compound & space group & system & theory & result & experimental value \\
\hline
AlBN$_{2}$ & Pm & +1.8% shear strain between [010] and [100] & rev-vdW-DF2 & G$_{H}$ 77.62 GPa; isotropic Young's modulus in the Voigt–Reuss–Hill (VRH) scheme 195.9 GPa; strain-induced change in total energy 0.288 meV per atom; shearing stress (τ) 0.535 GPa; Poisson's ratio (Hill) 0.262 & - \\
Cd4TeS3 & P-43m & - & GGA-PBEsol & G$_{H}$ 16.26 GPa; isotropic Young's modulus in the Voigt–Reuss–Hill (VRH) scheme 44.44 GPa; ω$_{max}$(Γ) of the simulation cell 264.6 1/cm; mixing enthalpy with respect to F$\bar{4}$3m CdTe and F$\bar{4}$3m CdS 30.13 meV per atom; Poisson's ratio (Hill) 0.366; longitudinal wave velocity of the polycrystalline aggregate 3.858 km/s & - \\
KI & Fm-3m & at 1 GPa & PET-OMAD-S (machine-learned potential) & G$_{H}$ 6.30 GPa; isotropic Young's modulus in the Voigt–Reuss–Hill (VRH) scheme 16.88 GPa; elastic constant C$_{11}$ 41.19 GPa; elastic constant C$_{12}$ 5.75 GPa; elastic constant C$_{44}$ 2.60 GPa; Poisson's ratio (Hill) 0.340 & KI (Fm-3m) at ambient pressure: shear modulus 5.96 GPa, Young's modulus 14 GPa, C12 4.5 GPa (295 K), C44 3.7 GPa (295 K), Poisson's ratio 0.3; KI (NaCl type, Fm-3m) at ambient pressure: C11 27.5 GPa (single crystal, 298 K) \\
Zn4TeSeS2 & P-4m2 & 1 + 1 superlattice & GGA-PBE & G$_{H}$ 28.06 GPa; isotropic Young's modulus in the Voigt–Reuss–Hill (VRH) scheme 72.48 GPa; elastic constant C$_{11}$ 104.7 GPa; elastic constant C$_{12}$ 25.49 GPa; elastic constant C$_{13}$ 45.57 GPa; elastic constant C$_{33}$ 79.47 GPa & - \\
ordered Sc$_{0.5}$Ga$_{0.5}$N & P3m1 & -3% biaxial strain in the (0001) plane & GGA-PBEsol & G$_{H}$ 54.39 GPa; isotropic Young's modulus in the Voigt–Reuss–Hill (VRH) scheme 148.3 GPa; elastic constant C$_{11}$ 287.5 GPa; elastic constant C$_{12}$ 138.9 GPa; elastic constant C$_{13}$ 127.5 GPa & - \\
GaBNP & P3m1 & - & PET-OMAD-S (machine-learned potential) & G$_{H}$ 109.5 GPa; isotropic Young's modulus in the Voigt–Reuss–Hill (VRH) scheme 267.5 GPa; elastic constant C$_{11}$ 315.2 GPa; elastic constant C$_{12}$ 87.12 GPa; elastic constant C$_{13}$ 53.32 GPa; elastic constant C$_{33}$ 425.5 GPa & - \\
BeHgS$_{2}$ & P$\bar{4}$m2 & - & PET-MAD-S 1.6 (machine-learned potential) & G$_{H}$ 32.90 GPa; isotropic Young's modulus in the Voigt–Reuss–Hill (VRH) scheme 86.17 GPa; elastic constant C$_{11}$ 122.8 GPa; elastic constant C$_{12}$ 34.33 GPa; elastic constant C$_{13}$ 62.63 GPa; elastic constant C$_{33}$ 118.0 GPa & - \\
InAl3Sb2As2 & P-4m2 & - & PET-OMAD-S (machine-learned potential) & G$_{H}$ 28.79 GPa; isotropic Young's modulus in the Voigt–Reuss–Hill (VRH) scheme 73.29 GPa; elastic constant C$_{11}$ 99.23 GPa; elastic constant C$_{12}$ 21.35 GPa; elastic constant C$_{13}$ 40.76 GPa; elastic constant C$_{33}$ 79.82 GPa & - \\
VCoSi & F$\bar{4}$3m & - & PET-OMat-S (machine-learned potential) & G$_{H}$ 95.86 GPa; isotropic Young's modulus in the Voigt–Reuss–Hill (VRH) scheme 246.2 GPa; elastic constant C$_{11}$ 315.4 GPa; elastic constant C$_{12}$ 127.7 GPa; elastic constant C$_{44}$ 97.22 GPa & - \\
zinc-blende CdS & F-43m & +2% biaxial strain in the (111) plane & GGA-PBEsol & G$_{H}$ 18.30 GPa; isotropic Young's modulus in the Voigt–Reuss–Hill (VRH) scheme 49.41 GPa; strain-induced change in total energy 6.102 meV per atom; avg. in-plane stress (+ = tension) 1.988 GPa; Poisson's ratio (Hill) 0.350 & unstrained CdS (P63mc): shear modulus 15 GPa, Poisson's ratio 0.38; unstrained CdS (hexagonal, P63mc): Young's modulus 42 GPa (polycrystal, 293 K) \\
ZrSSe & P3m1 & - & PBE+D3(BJ) & G$_{H}$ 20.98 GPa; isotropic Young's modulus in the Voigt–Reuss–Hill (VRH) scheme 52.74 GPa; elastic constant C$_{11}$ 115.5 GPa; elastic constant C$_{12}$ 22.92 GPa; elastic constant C$_{13}$ 11.55 GPa & - \\
MgAgBi & F-43m & - & PET-OMAD-S (machine-learned potential) & G$_{H}$ 14.47 GPa; isotropic Young's modulus in the Voigt–Reuss–Hill (VRH) scheme 39.79 GPa; elastic constant C$_{11}$ 63.25 GPa; elastic constant C$_{12}$ 47.81 GPa; elastic constant C$_{44}$ 22.02 GPa; ω$_{max}$(Γ) of the simulation cell 170.2 1/cm & - \\
MgZn$_{2}$Se$_{2}$Te & P3m1 & - & PET-OMAD-S (machine-learned potential) & G$_{H}$ 19.02 GPa; isotropic Young's modulus in the Voigt–Reuss–Hill (VRH) scheme 50.75 GPa; elastic constant C$_{11}$ 82.58 GPa; elastic constant C$_{12}$ 37.26 GPa; elastic constant C$_{13}$ 32.71 GPa; elastic constant C$_{33}$ 87.50 GPa & - \\
GaP & - & -3% biaxial strain in the (111) plane & GGA-PBEsol & G$_{H}$ 54.38 GPa; isotropic Young's modulus in the Voigt–Reuss–Hill (VRH) scheme 138.8 GPa; strain-induced change in total energy 23.70 meV per atom; Poisson's ratio (Hill) 0.276; longitudinal wave velocity of the polycrystalline aggregate 6.349 km/s & unstrained GaP (F-43m): shear modulus 55.3 GPa (isotropic average of measured elastic constants), Young's modulus 140 GPa, Poisson's ratio 0.31 (single crystal), longitudinal speed of sound 6.33 km/s \\
rock-salt GaN & Fm-3m & - & rev-vdW-DF2 & G$_{H}$ 143.8 GPa; isotropic Young's modulus in the Voigt–Reuss–Hill (VRH) scheme 350.5 GPa; elastic constant C$_{11}$ 323.5 GPa; elastic constant C$_{12}$ 149.4 GPa; elastic constant C$_{44}$ 201.4 GPa; Poisson's ratio (Hill) 0.218 & GaN (P63mc): shear modulus 123 GPa (isotropic average of measured elastic constants), Young's modulus 323 GPa (single crystal, 298 K), Poisson's ratio 0.255 (isotropic average of measured elastic constants) \\
hexagonal close-packed Zn & - & - & PET-OMAD-S (machine-learned potential) & G$_{H}$ 27.78 GPa; isotropic Young's modulus in the Voigt–Reuss–Hill (VRH) scheme 74.72 GPa; elastic constant C$_{11}$ 155.7 GPa; elastic constant C$_{12}$ 70.57 GPa; elastic constant C$_{13}$ 65.16 GPa; elastic constant C$_{33}$ 74.67 GPa & shear modulus 40 GPa (hcp), Young's modulus 97 GPa (hcp, commercial purity), C11 163 GPa (hcp, single crystal, 298 K), C12 34.2 GPa (single crystal, 298 K, adiabatic), C13 50.1 GPa (single crystal, 298 K, adiabatic), C33 63.5 GPa (single crystal, 300 K) \\